DFT results

| crystal | symmetry | case | theory | remark | result | measured |
|---|---|---|---|---|---|---|
| CuInTe2 | I-42d | - | AM05 | - | lattice constant a 6.199 Å; lattice constant c 12.432 Å | a = 6.179, c = 12.36 Å (tetragonal) |
| iseite (Mo3Mn2O8) | - | - | revPBE+D3 | D3 may have made this false | lattice constant a 5.789 Å; lattice constant c 10.134 Å | a = 5.798, c = 10.271 Å (single crystal, 300 K, single-crystal X-ray diffraction) |
| ordered Si0.5Sn0.5 | P-3m1, no. 164 | - | HSE06 hybrid DFT | - | lattice constant a 4.239 Å; lattice constant c 13.88 Å; density 4.514 g/cm³; mean distance to the nearest neighbour 2.533 Å; shortest distance from Si to its first shell of neighbours 2.341 Å; longest distance from Si to its first shell of neighbours 2.615 Å | - |
| ZnSrBaAs2 | Cmc21, no. 36 | - | r2SCAN meta-GGA | - | lattice constant a 4.424 Å; lattice constant b 17.16 Å; lattice constant c 7.606 Å | - |
| HfSiC2 | P63mc, no. 186 | - | DFT (PBEsol) | - | lattice constant a 3.345 Å; lattice constant c 10.72 Å; density 7.375 g/cm³; mean distance to the nearest neighbour 1.945 Å | - |
| AlCuAgTi | P4mm, no. 99 | - | r2SCAN meta-GGA | - | lattice constant a 2.852 Å; lattice constant c 7.399 Å | - |
| In3TeSeS | P3m1, no. 156 | - | DFT (PBEsol) | - | lattice constant a 4.151 Å; lattice constant c 10.10 Å; density 6.427 g/cm³; mean distance to the nearest neighbour 2.877 Å | - |
| La2Fe4AsPN2 | Amm2 | no spin | DFT (PBEsol) | - | lattice constant a 6.764 Å; lattice constant b 3.782 Å; lattice constant c 10.56 Å; density 7.807 g/cm³; mean distance to the nearest neighbour 2.050 Å | - |